First-principles data

hafnium niobium carbide (HfNbC₂) (P4/mmm, tetragonal) / PET-OMAD-S (machine-learned potential) / volume per atom: 11.6 Å3/atom
SrInAlSe4 (Ama2) / r2SCAN+rVV10 / volume per atom: 27.7 Å3/atom
half-Heusler LiNZn / WC / volume per atom: 9.6 Å3/atom; vs expt.: volume = 9.67 Å³/atom (diffraction)
FOPu (P4/nmm, tetragonal) / r2SCAN / volume per atom: 15.0 Å3/atom
CNb₃S₂ (R3̄m, rhombohedral) / r2SCAN / volume per atom: 14.4 Å3/atom
YIr3GaSi (C2/m) / r2SCAN / volume per atom: 16.5 Å3/atom
LiInO2 (I41/amd) / PBEsol / volume per atom: 10.9 Å3/atom
rocksalt PbSe (Fm3̄m, cubic) / PBEsol / volume per atom: 28.3 Å3/atom; vs expt.: volume = 28.45 Å³/atom (120 K, diffraction)
Ac-Rh-Au compound Ac₃Rh₂Au₂ (Cmmm, orthorhombic) / r2SCAN / volume per atom: 26.1 Å3/atom
GeO₂ (I4₁/amd, tetragonal) / PBE+D3 / volume per atom: 10.9 Å3/atom; vs expt.: GeO2 (P42/mnm): volume = 9.20 Å³/atom (diffraction)
lead cadmium fluoride (Pb₂CdF₆) (P3̄m1, trigonal) / PBE / volume per atom: 16.6 Å3/atom
face-centered cubic Ag / PBEsol / volume per atom: 16.7 Å3/atom; vs expt.: volume = 17.05 Å³/atom (293 K, diffraction)
GaAlTe2 (I4/mcm) / r2SCAN / volume per atom: 29.0 Å3/atom
ordered ZnS₀.₅Se₀.₅ (P3m1, trigonal) / LDA / volume per atom: 20.0 Å3/atom
potassium molybdenum chloride (K₃Mo₂Cl₉) (R3, rhombohedral) / r2SCAN+U / volume per atom: 27.9 Å3/atom; vs expt.: K3Mo2Cl9 (P63/m): volume = 25.91 Å³/atom (diffraction)
NiRhSb (P4/nmm) / r2SCAN / volume per atom: 15.3 Å3/atom
TlLuYF7 (Cmcm) / r2SCAN / volume per atom: 16.8 Å3/atom
Gd3SbO7 (Cmcm) / r2SCAN / volume per atom: 13.7 Å3/atom
B₂Ni₄Sc₃Si₂ (Immm, orthorhombic) / PBE / volume per atom: 12.9 Å3/atom
CuHgIS (Pmc2₁, orthorhombic) / r2SCAN+D4 / volume per atom: 25.8 Å3/atom; vs expt.: CuHgIS (Pna21): volume = 26.11 Å³/atom (diffraction)
cesium cobalt oxide (CsCoO₂) (Fd3̄m, cubic) / r2SCAN+rVV10 / volume per atom: 18.2 Å3/atom
cesium lithium beryllium oxide (CsLiBe₂O₃) (Cm, monoclinic) / r2SCAN+rVV10 / volume per atom: 15.5 Å3/atom
yttrium silver telluride (YAgTe₂) (P3m1, trigonal) / r2SCAN+rVV10 / volume per atom: 31.3 Å3/atom
BaMnO₆SrW (F4̄3m, cubic), 1/1 SL / PBEsol / volume per atom: 13.1 Å3/atom
manganese tin chloride (MnSnCl₄) (Fdd2, orthorhombic) / r2SCAN+U+rVV10 / volume per atom: 25.9 Å3/atom
magnesium vanadium oxide (MgVO₃) (Pnma, orthorhombic) / r2SCAN / volume per atom: 11.4 Å3/atom; vs expt.: MgVO3 (Cmmm): volume = 13.88 Å³/atom (diffraction)
marcasite-type As₂Ru (Pnnm, orthorhombic) / r2SCAN / volume per atom: 16.9 Å3/atom; vs expt.: volume = 16.61 Å³/atom (diffraction)
Ba2IrCl (R-3m) / r2SCAN+rVV10 / volume per atom: 32.4 Å3/atom
TiNbH6 (Pm-3) / r2SCAN / volume per atom: 6.0 Å3/atom
lithium bismuth fluoride (LiBiF₄) (P4/nbm, tetragonal) / r2SCAN+U / volume per atom: 12.8 Å3/atom; vs expt.: LiBiF4 (I41/a): volume = 13.25 Å³/atom (diffraction)
RbO3I (R3m) / PBEsol / volume per atom: 17.9 Å3/atom; vs expt.: RbO3I (Pm-3m): volume = 18.47 Å³/atom (diffraction)
BrI₂In₃ (P3̄m1, trigonal) / r2SCAN+rVV10 / volume per atom: 38.7 Å3/atom